Task: estimate the r²SCAN result for NpCu₂Ag₂S₄ in C2/m, No. 12.
Answer: electron effective mass along [010] 2.8 m0, conduction-band effective mass at 7° from the a axis 3.2 m0 and effective mass of electrons at an angle of 7° to the normal of the ab plane 9.0 m0

Task: estimate the r²SCAN result for CdPd₂P₂O₈ in Fddd, No. 70.
Answer: effective electron mass in the a direction 0.86 m0, electron mass parallel to the c-axis 0.93 m0 and electron effective mass along [010] 1.1 m0

Task: estimate the r²SCAN result for InBeKF₆ in P2₁/m, No. 11.
Answer: electron effective mass along [010] 0.58 m0, effective mass of electrons at an angle of 5° to the normal of the ab plane 0.83 m0 and conduction-band effective mass at 5° from the a axis 0.92 m0

Q: What does r2SCAN+U give for UAgF₆ in P4₂/mcm, No. 132?
A: The effective mass of conduction electrons within the a–b plane is 16 m0.

Q: What does r2SCAN+rVV10 give for C₂₁H₂₄O₁₁ in P1, No. 1?
A: The conduction-band effective mass at 2° from the a axis is 20 m0.

Task: estimate the r2SCAN+rVV10 result for PtHg₂K₂Cl₈ in C2/m, No. 12.
Answer: electron effective mass m* along a direction tilted 4° from the reciprocal axis a* 0.47 m0, electron effective mass along [010] 1.1 m0 and conduction-band effective mass at 4° from the c axis 1.9 m0

Task: estimate the r2SCAN+rVV10 result for TlGeSbO₄ in P2₁/m, No. 11.
Answer: electron effective mass m* along a direction tilted 4° from the reciprocal axis a* 0.50 m0, electron effective mass along [010] 0.87 m0 and conduction-band effective mass at 4° from the c axis 2.6 m0

Q: What does r²SCAN give for FeNa₃S₃ in P2₁/c, No. 14?
A: The electron effective mass along [010] is 9.2 m0 and the effective mass of electrons at an angle of 2° to the normal of the ab plane is 49 m0.

Task: estimate the r2SCAN+rVV10 result for C15H13ClN2O3 in P-1.
Answer: electron effective mass along a direction 20° from [110] 1.6 m0, conduction-band effective mass at 26° from the a axis 3.8 m0 and effective mass of electrons at an angle of 19° to the normal of the ab plane 4.7 m0

In the lab, Bi2Se3 (R-3m) shows an electron mass of 0.124 m_e (in the basal plane, conduction band at Gamma). In the lab, Bi2Se3 (rhombohedral, R-3m) shows an electron mass of 0.3 m_e (along c, parabolic fit to earlier experimental kz dispersion).
Q: What does r2SCAN+rVV10 give for Bi₂Se₃ in R-3c, No. 167?
A: The effective mass of conduction electrons within the a–b plane is 0.26 m0 and the electron mass parallel to the c-axis is 0.25 m0.

Task: estimate the r2SCAN+rVV10 result for AlInPbCl₆ in P312, No. 149.
Answer: effective mass of conduction electrons within the a–b plane 0.68 m0 and electron mass parallel to the c-axis 2.7 m0

Task: estimate the r2SCAN+U result for VMnLi₂F₆ in R3, No. 146.
Answer: effective mass of conduction electrons within the a–b plane 0.62 m0 and electron mass parallel to the c-axis 0.61 m0

Task: estimate the r2SCAN+U result for Ba2PrUO6 in I4/m.
Answer: effective mass of conduction electrons within the a–b plane 2.6 m0 and electron mass parallel to the c-axis 1.9 m0

Q: What does r2SCAN+rVV10 give for PuK₆Br₈ in R-3, No. 148?
A: The effective mass of conduction electrons within the a–b plane is 0.38 m0 and the electron mass parallel to the c-axis is 0.39 m0.

Q: What does r²SCAN give for Al₂S₃ in Cc, No. 9?
A: The electron effective mass along [101] is 0.30 m0, the electron effective mass along [010] is 0.54 m0 and the electron effective mass along [10−1] is 0.63 m0.

Task: estimate the r²SCAN result for CaRb₄F₆ in R-3c, No. 167.
Answer: effective mass of conduction electrons within the a–b plane 0.54 m0 and electron mass parallel to the c-axis 0.57 m0